Simulation summary

| Formula | Symmetry | Case | Theory | Remark | Result | expt. |
|---|---|---|---|---|---|---|
| TbAsO4(100) [I41/amd]/CaIr2P2(10-10) [P3221] junction | - | - | r2SCAN+rVV10 | - | work of separation 1.12 J/m²; shortest distance across 2.34 Å; interface dipole 0.41 eV | - |
| SnPdRhSc | F-43m | - | r2SCAN meta-GGA | - | wavelength (dip in reflectance) 580 nm; reflectance (dip in reflectance) 35 % | - |
| Mn2ScYSi2C | Cm | - | r2SCAN meta-GGA | - | mean Bader charge (Y) 1.71 e; mean Bader charge (Sc) 1.64 e; mean Bader charge (Mn) 0.32 e; mean Bader charge (Si) -1.11 e; mean Bader charge (C) -1.75 e | - |
| NbPtSe4 | P2/m | - | GFN1-xTB (tight binding) | - | lowest optical phonon at the zone centre (negative if imaginary) -108.0 cm⁻¹ | - |
| kieserite-type FeSO4·H2O | - | - | r2SCAN+U | - | bulk modulus 52 GPa | bulk modulus = 45 GPa (high-pressure diffraction) |
| CaCo2Si2 | I4/mmm | - | r2SCAN meta-GGA | - | density 4.83 g/cm³; energy above competing phases -49 meV/atom; cohesive energy 4.71 eV/atom; states at Fermi level 0.32 per eV per atom | - |
| Pb2Lu | I4/mmm | - | r2SCAN meta-GGA | - | volume 27.9 Å³ per atom | volume = 30.03 Å³/atom (diffraction) |
| Ca5Ge3 | I4/mcm | - | r2SCAN meta-GGA | - | shear modulus 31 GPa; Young's modulus 74 GPa | - |
| MnTaSi(10-10) surface | P-62m | top layer Ta, then Si | r2SCAN meta-GGA | - | moment within spheres of topmost atoms (Mn) 3.43 μB | - |
| ZnMgLa | P-6m2 | - | r2SCAN meta-GGA | - | interband ε2 (3 eV) 6.3; interband ε2 (5 eV) 5.4 | - |
| TaB(001) [Cmcm]/GeTe(100) [Fm-3m] interface | - | - | r2SCAN+rVV10 with HSE06 band edges | this method failed a lab check: a barrier's change between two metals on one substrate | electron barrier 0.396 eV; hole barrier -0.115 eV | - |
| Ta2Mn3Ge | P63/mmc | - | r2SCAN meta-GGA | - | field gradient Vzz (Ta) -4.83 ×10²¹ V/m²; field gradient's asymmetry (Ta) 0.00; quadrupole coupling size (Ta) 370 MHz; highest NQR line (Ta) 79.3 MHz; field gradient Vzz (Mn) -3.68 ×10²¹ V/m²; field gradient's asymmetry (Mn) 0.87 | - |
| Mn4ZrP2 | P42/mnm | - | r2SCAN meta-GGA | - | states at the Fermi level per eV per atom of its element (Zr 4d) 0.54; states at the Fermi level per eV per atom of its element (Mn 3d) 0.90; states at the Fermi level per eV per atom of its element (P 3p) 0.081 | - |
| TiBaN2 | I-42d | at 5 GPa | r2SCAN+SOC | - | calculated smallest direct gap 2.191 eV | - |
| Al2Ga7Y3 | Cmmm | - | r2SCAN meta-GGA | - | electrons per atom (filled shells, Y 4d) 2.2; band centre from the Fermi level (filled shells, Y 4d) -2.34 eV; electrons per atom (filled shells, Ga 4s) 1.0; band centre from the Fermi level (filled shells, Ga 4s) -6.59 eV; electrons per atom (filled shells, Ga 4p) 2.1; band centre from the Fermi level (filled shells, Ga 4p) -3.28 eV | - |
| NiBa3O4 | R-3c | +2.4% uniaxial strain along [11-20] | r2SCAN meta-GGA | without LO-TO splitting | top optical phonon 602 cm⁻¹ | - |
| CdPt2Mg4 | R-3m | - | r2SCAN meta-GGA | - | energy of formation -0.64 eV per atom | - |
| CrHfSi2C4 | P3m1 | on the lattice of HfTaSi2C4 | HSE06 hybrid DFT | - | lowest optical phonon at the zone centre (negative if imaginary) 63.70 cm⁻¹ | - |
| SnGa3Au4 | Pmm2 | - | r2SCAN meta-GGA | - | absorption of a small sphere in water (400 to 700 nm) 8.5 μm²/μm³; absorption of a small sphere in water (700 to 1350 nm) 2.2 μm²/μm³ | - |
| V3O5F | C2/m | - | r2SCAN+U | - | volume 10.2 Å³ per atom | - |
| Al3AgCa3Ge2 | P-62m | - | r2SCAN meta-GGA | - | permittivity at 633 nm (ε1) 12; permittivity at 633 nm (ε2) 29 | - |
| CsCaN3O6 | R3 | - | r2SCAN meta-GGA | - | elastic constant (C11) 44.7 GPa; elastic constant (C12) 17.3 GPa; elastic constant (C13) 23.3 GPa; elastic constant (C33) 43.5 GPa; elastic constant (C44) 19.6 GPa; elastic constant (C14) 5.8 GPa | - |
| VTiGeC | P63mc | - | r2SCAN meta-GGA | - | bulk modulus 178 GPa | - |
| SrAg | Pnma | - | r2SCAN meta-GGA | - | plasma frequency 3.73 eV; rms Fermi velocity 5.73 ×10⁵ m/s; resistivity times mean free path 21.1 ×10⁻¹⁶ Ω m²; lowest plasma frequency 3.10 eV; highest plasma frequency 4.13 eV; resistivity times mean free path along best axis 17.5 ×10⁻¹⁶ Ω m² | - |
| CuCaAs | P63/mmc | Co-on-Cu substitution | r2SCAN with HSE06 band edges | further charges may be stable | zero phonon line (hole capture at charge -1) 0.35 eV; relaxation energy (hole capture at charge -1) 0.20 eV; mean phonon energy (hole capture at charge -1) 21 meV; lower bound on the Huang Rhys factor (hole capture at charge -1) 9.7; classical barrier to nonradiative capture (hole capture at charge -1) 0.03 eV | - |
| LaPt2Ge2 | I4/mmm | on the lattice of LaFe2Ge2 | DFT-LDA | - | density of states within about 0.2 eV of the Fermi level 0.710 states/eV per atom | - |
| Sc5P4Se | I4/m | - | r2SCAN meta-GGA | - | states at the Fermi level per eV per atom of its element (Sc 3d) 0.32; states at the Fermi level per eV per atom of its element (P 3p) 0.053; states at the Fermi level per eV per atom of its element (Se 4p) 0.040 | - |
| Sn3ZnPd4Sr2 | P-4m2 | - | r2SCAN meta-GGA | - | electrons per atom (filled shells, Sn 5p) 3.1; band centre from the Fermi level (filled shells, Sn 5p) -2.66 eV | - |
| Y6ZnGe2S14 | P3 | - | r2SCAN meta-GGA | - | bulk over shear modulus 2.19; longitudinal sound speed 5.03 km/s; transverse sound speed 2.68 km/s; mean sound speed 3.00 km/s; Debye temperature 323 K; minimum lattice thermal conductivity 0.76 W/(m K) | - |
| amorphous As20Ge20Se33Te27 | - | - | r2SCAN with HSE06's shift | a learned potential made the glass | refractive index at 1550 nm 3.198 | - |
| MoCu3O6 | Pa-3 | temperature: 300 | Boltzmann equation in r2SCAN+U | - | mean width of the phonons, as a share of their frequency, in r2SCAN+U at 300 K 6.4 %; share of the lattice thermal conductivity that is tunnelling between modes in r2SCAN+U at 300 K 37 % | - |
| YSi2(10-11) [P6/mmm]/Nb3Au(100) [Pm-3n] junction | - | - | r2SCAN+rVV10 | - | work of separation 3.24 J/m²; shortest distance across 2.43 Å; contact potential -0.422 eV | - |